Simulation summary

| crystal | symmetry | case | experiment | method | remark | result |
|---|---|---|---|---|---|---|
| C₂H₂Cl₂Cu₂N₃ | Pnna | - | volume 13.10 Å³/atom (90 K, diffraction) | r²SCAN+rVV10 | - | volume per atom 12.9 Å³/atom |
| cadmium oxide (CdO) | P3m1 | - | CdO (Fm-3m): density 8.15 g/cm³ (293 K, crystalline), bulk modulus 150 GPa (powder, high-pressure X-ray diffraction) | DFT-r2SCAN | - | rigidity modulus 16.3 GPa; E-modulus 46.5 GPa; Poisson ratio 0.43; crystal density 6.54 g/cm^3; bulk modulus of elasticity 106 GPa; elastic anisotropy (universal index) 0.10 |
| Nb₂Te₃O₁₁ | P2₁2₁2 | (011)-oriented surface, terminated by O (out of TeO₂), with O, O, Te, O, TeO (out of TeO₂) and O beneath | - | DFT-r2SCAN | - | displacement of surface oxygen atoms away from the middle of the slab 0.74 Å |
| SnAg₂SiS₄ | Pmn2₁ | - | - | DFT-r2SCAN | - | maximum polar-mode LO frequency ω_LO 547 cm^-1 |
| intermetallic CoInSn | Fddd | - | - | DFT-r2SCAN | - | DOS at the Fermi level 0.50 per eV per atom |
| Cu3CdZn2Te6 | P3m1 | - | - | MACE-MPA-0 (machine-learned potential) | without LO-TO splitting | highest phonon wavenumber at q = 0 (without LO–TO splitting) 175 cm^-1 |
| Y2Pd3ZnGa4 | P-4m2 | - | - | DFT-r2SCAN | - | reflectance at 450 nm 44 %; reflectance at 550 nm 60 %; reflectance at 633 nm 68 %; reflectance at 650 nm 70 % |
| intermetallic Ag₅Bi | Cmmm | - | - | DFT-r2SCAN | - | volume per atom 19.4 Å³/atom |
| HfTa3C4 | Pm-3m | - | - | DFT-PBEsol | - | lowest principal resistivity ρ_min at 300 K (phonon scattering only) 14.77 μΩ cm; ratio of the largest to the smallest principal resistivity 1.00; resistivity due to phonon scattering at 77 K, calculated with Ziman's formula 2.13 μΩ cm; phonon-limited temperature coefficient of resistivity α (300 K) 0.411 % per K; electron momentum relaxation time at 300 K (Drude model) 6.2 fs; plasma frequency (PBEsol) 7.30 eV |
| yttrium gold nitride (Y₃AuN) | Cmcm | - | - | DFT-r2SCAN | - | minimum yttrium–nitrogen bond distance d_min 2.45 Å; minimum yttrium–gold bond distance d_min 3.00 Å |
| Pd₈AsTe₂ | C2/m | - | - | DFT-r2SCAN | - | V_zz at the As nucleus 4.71 ×10²¹ V/m²; EFG asymmetry parameter η at the As site 0.79; size of the As NMR quadrupolar coupling C_Q 35.4 MHz; highest NQR transition frequency for As 19.4 MHz; V_zz at the Te nucleus -5.95 ×10²¹ V/m²; EFG asymmetry parameter η at the Te site 0.84 |
| AlCr₄GeC₂ | P6̄m2 | (112̄0)-oriented surface, 4.3 Å film | - | DFT-r2SCAN | doubtful: the reference from which the result counts may be unsound | surface energy per unit area 1.89 J m⁻² |